Calculated properties

Q: What does PET-OMat-S (machine-learned potential) give for Cu<sub>2</sub>Ti<sub>2</sub>Si<sub>2</sub>AsP (P4mm)?
A: The softest optical mode frequency at q = 0 (negative if unstable) is 103.9 cm⁻¹.

Task: estimate the r2SCAN + SOC result for Cr<sub>2</sub>MnLi<sub>3</sub>Se<sub>6</sub> (C2/m).
Answer: MCA constant 0.37 MJ/m³, magneto-crystalline anisotropy energy E<sub>MCA</sub> 0.17 meV per magnetic atom, magnetocrystalline anisotropy field μ₀H_A 1.8 T, magnetic hardness parameter κ 1.31, theoretical limit of the magnetic energy product (BH)_max 54 kJ/m³ and spin magnetisation 0.52 T

Task: estimate the DFT (r2SCAN) result for NbGaCa<sub>2</sub>O<sub>6</sub> (C2/m).
Answer: electron effective mass along b 1.1 m_0, electron effective mass at 10° from [10−1] 1.4 m_0 and electron effective mass at 25° from [101] 1.9 m_0

Task: estimate the r2SCAN + SOC result for holes in luzonite-type In<sub>0.75</sub>Ga<sub>0.25</sub>As (P-43m) (remark: The undoped crystal's own electrons and holes change the coefficient by 10 μV/K or more up to 10¹⁸ per cm³ at 300 K, up to 10¹⁹ at 600 K and up to 10¹⁹ at 900 K, and the second set's often at heavier doping and lower temperature too. Those values, of which some even have their sign reversed, hang on the gap, and on giving electrons and holes the same relaxation time. r2SCAN usually makes a gap too narrow. HSE06 gives these bands a gap of 0.48 eV).
Answer: Seebeck coefficient S at T = 900 K and doping concentration 1e+18 cm⁻³ -79 uV/K, Seebeck coefficient S at T = 900 K and doping concentration 1e+19 cm⁻³ 176 uV/K, Seebeck coefficient S at T = 900 K and doping concentration 1e+20 cm⁻³ 251 uV/K and Seebeck coefficient S at T = 900 K and doping concentration 1e+21 cm⁻³ 113 uV/K

Q: What does rVV10 give for C<sub>28</sub>H<sub>30</sub>O<sub>2</sub>S<sub>2</sub> (P-1) (at 4 GPa) (remark: doubtful: the cell isn't fully relaxed)?
A: The V/N is 7.8 A^3/atom.
In experiments on C28H30O2S2 (P-1) at ambient pressure, the volume is 9.95 Å³/atom (293 K, diffraction).

Task: estimate the MEAM (force field) result for NiFeMn<sub>2</sub> (Pmm2) (remark: without LO-TO splitting).
Answer: maximum zone-center phonon frequency (no LO-TO splitting) 250 cm⁻¹

Q: What does DFT (r2SCAN) give for the Ba<sub>3</sub>SbN (121) surface (Pnma)?
A: The surface energy is 0.48 J/m2.

Q: What does hybrid DFT (HSE06) give for the H–N complex (H<sub>i</sub>–N<sub>O</sub>) in low quartz (silica) (remark: N_O–H_i(-2) is lower with its parts further apart)?
A: The net spin magnetic moment m<sub>s</sub> at defect charge -2 is 0 μB.